Computed values

According to PET-OMAD-S (machine-learned potential), Pt4SeS3 (space group I-42m) has a volume of 19.0 Å³ per atom.
According to r2SCAN meta-GGA, GaAgNaF6 (space group P42nm) has a volume of 13.0 Å³ per atom.
At the r2SCAN meta-GGA level, Pu2O5 (space group C2/c) shows a volume of 16.0 Å³ per atom.
According to r2SCAN meta-GGA, WScGe2 (space group P21/m) has a volume of 16.9 Å³ per atom.
According to r2SCAN meta-GGA, SrCuSe2O6 (space group C2/c) has a volume of 15.3 Å³ per atom. When it is measured, the volume is 15.26 Å³/atom (diffraction).
According to r2SCAN meta-GGA, TiCeO4 (space group P2/c) has a volume of 12.0 Å³ per atom.
According to r2SCAN meta-GGA, AlHfIr2 (space group P4/mmm) has a volume of 15.3 Å³ per atom.
At the r2SCAN+rVV10 level, AgGdRaTe3 (space group Cmcm) shows a volume of 33.4 Å³ per atom.
According to r2SCAN+U, Ba8FeNb6O24 (space group C2/m) has a volume of 14.2 Å³ per atom.
According to r2SCAN meta-GGA, Ca3YPd4 (space group P4/mmm) has a volume of 21.6 Å³ per atom.
At the DFT-LDA level, Rb2P5N (space group Fmmm) shows a volume of 28.2 Å³ per atom.
At the r2SCAN meta-GGA level, LiHfAu (space group P4/nmm) shows a volume of 17.7 Å³ per atom.
At the HSE12s level, Zr6N (space group P-31m) shows a volume of 20.7 Å³ per atom.
According to HSE06+D3(BJ), Au2SiTe3 (space group Cmc21) has a volume of 27.8 Å³ per atom.
At the r2SCAN meta-GGA level, PdAsS (space group P213) shows a volume of 17.9 Å³ per atom. In experiments on it, the volume is 17.56 Å³/atom (diffraction).
At the r2SCAN meta-GGA level, Pd2Nb (space group Immm) ((001) plane strained biaxially by +2.4%) shows a volume of 16.1 Å³ per atom.